Simulation summary

crystal, space group, theory, remark, formation energy from the elements [eV per atom], observed
SrMnBr4, P2/m, r2SCAN+U+rVV10, -, -1.77, -
GaICl4, C2, rev-vdW-DF2, -, -0.87, -
GeAs4Te4, P-3m1, r2SCAN+rVV10, -, 0.04, -
Pt5Ga2, P4/mmm, PBE, -, -0.37, -
CuNbN2, C2/m, r2SCAN+rVV10, -, -0.62, -
Ti2Co4HgSn, R-3m, r2SCAN, -, -0.19, -
Ba3Pb2Ta2O12, P4/mmm, r2SCAN, -, -2.48, -
HfRhAu, P4/nmm, r2SCAN, -, -0.73, -
LiBO2, I-42d, r2SCAN+rVV10, -, -2.60, "LiBO2 (monoclinic, P21/c): formation enthalpy -1019.2 kJ/mol (298 K)"
LaScSi, I4/mmm, r2SCAN, -, -0.70, -
Lu2MgPd3, P4/mmm, PBEsol, -, -0.84, -
ZrPtAl, P-62c, r2SCAN, -, -1.14, -
Ti2Ni2GeSi, Pmc2_1, PBE, -, -0.77, -
Al3NP2, P3m1, PET-OMat-S (machine-learned potential), -, -0.61, -
K2PdBr4, P4/mmm, LDA, -, -1.41, formation enthalpy -1.346 eV/atom
InGaAlAs3, Imm2, PET-OMAD-S (machine-learned potential), -, -0.30, -
RbMn2S4, P2/m, PBE, -, -0.76, -
CaGaAlO4, Imma, HSE06, -, -2.62, -
InAlF6, R-3, r2SCAN, -, -3.34, -
Zr2SeBr5, Amm2, rev-vdW-DF2, -, -1.37, -
TiMo, Pm-3m, PBEsol, -, -0.04, -
B2S3, P21/c, r2SCAN+rVV10, -, -0.48, "formation enthalpy -60.3 kcal/mol (298.15 K, crystalline)"
SrThSnTe4, I212121, r2SCAN+rVV10, -, -1.21, -
LiAlCl4, I-4, r2SCAN+rVV10, -, -1.95, -
AuCu3-type ScIn3, Pm-3m, LDA, -, -0.42, -
W2B7, P321, r2SCAN, -, -0.02, -
RbVWBr6, P2_1/m, r2SCAN+U+rVV10, -, -1.13, -
hexagonal LaBr3, -, r2SCAN+rVV10, -, -2.30, "formation enthalpy -904.3 kJ/mol (298.15 K, quoted from Cordfunke and Konings' critical assessment)"
BaLi5, P6/mmm, PBEsol, -, 0.02, -
TiNbCo6, P-6m2, BLYP, doubtful: it includes the strain energy of another functional's geometry, -0.14, -
Cs3HoO3, C2/m, r2SCAN, -, -2.13, -
CaZn5, P6/mmm, PBE, -, -0.25, "formation enthalpy -138.1 kJ/mol, or -0.2386 eV/atom (ξ)"